{"formula": "MgCdZnSe3", "sg": "Imm2, orthorhombic", "case": "neutral V_Cd center, calculated in a cell of 30 atoms", "xc": "RS-DDH", "calculated largest gap near EF [eV]": 1.783, "M_tot per cell [μ_B]": 2, "max. atomic spin moment ms [μ_B]": 0.222}
{"formula": "hexagonal cadmium telluride", "xc": "DFT-LDA", "calculated largest gap near EF [eV]": 0.440, "calculated occupied-unoccupied gap [eV]": 0.440, "experimental value": "CdTe (wurtzite, P63mc): band gap 1.53 eV (nanostructure, micro-photoluminescence)"}
{"formula": "chalcopyrite silver aluminum selenide", "sg": "I-42d, tetragonal", "case": "In_Ag center, substituted fraction x = 1/8", "xc": "WC", "calculated largest gap near EF [eV]": 0.488, "calculated occupied-unoccupied gap [eV]": 0.000, "experimental value": "undoped AgAlSe2 (I-42d): band gap 2.55 eV"}
{"formula": "AlB5P5As", "sg": "Pm, monoclinic", "xc": "HSE", "calculated largest gap near EF [eV]": 0.611, "calculated occupied-unoccupied gap [eV]": 0.611}